When Sc2InGaO6 [R3] is calculated with PBEsol, the formation energy is -2.68 eV per atom.
When Au2AgPdIn2 [C2] is calculated with r2SCAN (remark: doubtful: the cells may differ in a second way, such as a distortion that only some of them made, so their differences needn't come from the stated change), the formation energy is -0.21 eV per atom.
We ran r2SCAN+rVV10 on Lu₂NCl₃ [C2/m, No. 12] and found that its formation energy is -2.45 eV per atom.
When V3CuN [Pm-3m] is calculated with RPA@PBEsol (remark: doubtful: it includes the strain energy of another functional's geometry), the formation energy is -0.46 eV per atom.
We ran r2SCAN on HfAg₅ [C2/m, No. 12] and found that its formation energy is 0.07 eV per atom.
We ran r2SCAN on LaYPtPd [Amm2, No. 38] and found that its formation energy is -1.10 eV per atom.
We ran r2SCAN on Fr₃PdH₅ [P4/mbm, No. 127] and found that its formation energy is -0.28 eV per atom.
When Mn₈FeGe₇N₁₆ [P2, No. 3] is calculated with r2SCAN, the formation energy is -0.38 eV per atom.
We ran r2SCAN+rVV10 on Mo₃TaSe₆Te₂ [P2/m, No. 10] and found that its formation energy is -0.47 eV per atom.
We ran r2SCAN on CsNbO₃ (cesium niobate) [P4mm, No. 99] and found that its formation energy is -2.73 eV per atom.
As measured, LaFeO3 (Pnma) has a formation enthalpy of -1374 kJ/mol (298 K). When rhombohedral lanthanum ferrite [R3̄c, No. 167] is calculated with HSE06, the formation energy is -2.68 eV per atom.
We ran PET-MAD-S 1.6 (machine-learned potential) on RaFAt [P4/nmm, No. 129] and found that its formation energy is -3.09 eV per atom.
When Cs₂H₂Te [C2/c, No. 15] is calculated with r2SCAN+rVV10, the formation energy is -0.77 eV per atom.
When Ti₃MoGa₂ [P4/mmm, No. 123] is calculated with r2SCAN, the formation energy is -0.44 eV per atom.
We ran r2SCAN+rVV10 on a random alloy of In0.25Ga0.75Se [R3m] and found that its formation energy is -0.66 eV per atom.
When MgZrSb [I4/mmm, No. 139] is calculated with r2SCAN, the formation energy is -0.59 eV per atom.
We ran PBEsol on MoB₃ (molybdenum triboride) [R3̄m, No. 166] and found that its formation energy is -0.35 eV per atom.
We ran r2SCAN on Sr₂RhZn₄Ga₃ [P4̄m2, No. 115] and found that its formation energy is -0.39 eV per atom.
We ran r2SCAN+rVV10 on IrAgBi₆ [C2/m, No. 12] and found that its formation energy is 0.09 eV per atom.
When FeOF (iron oxyfluoride) [Pmc2₁, No. 26] is calculated with r2SCAN+U, the formation energy is -2.11 eV per atom.
When CsLaCdSe3 [Cmcm] is calculated with PET-MAD-S 1.6+D3(BJ) (machine-learned potential), the formation energy is -1.67 eV per atom.
When WCoBe [Imma] is calculated with r2SCAN, the formation energy is -0.14 eV per atom.
When GdCoAl₅ [P4/mmm, No. 123] is calculated with r2SCAN+rVV10, the formation energy is -0.43 eV per atom.
When TiPdAu [I4mm, No. 107] is calculated with r2SCAN, the formation energy is -0.64 eV per atom.
When Ga₄NbSe₈ [C2/m, No. 12] is calculated with SevenNet-0 (machine-learned potential), the formation energy is -0.52 eV per atom.
When WC-type zirconium monotelluride is calculated with r2SCAN-L, the formation energy is -0.96 eV per atom.
We ran HSE06 on LaYAgZn [F-43m] and found that its formation energy is -0.31 eV per atom.
We ran LDA on Ca3ZnN2O [P4/mmm] and found that its formation energy is -1.83 eV per atom.
When Ba₂In₄Ga₃Ge [P4̄m2, No. 115] is calculated with r2SCAN, the formation energy is -0.47 eV per atom.
We ran r2SCAN on KCuZnTiSe₃S [Ama2, No. 40] and found that its formation energy is -1.08 eV per atom.
We ran r2SCAN on Fe₆CoRh₅ [Immm, No. 71] and found that its formation energy is -0.22 eV per atom.
When löllingite-type ruthenium diarsenide is calculated with revPBE, the formation energy is -0.33 eV per atom.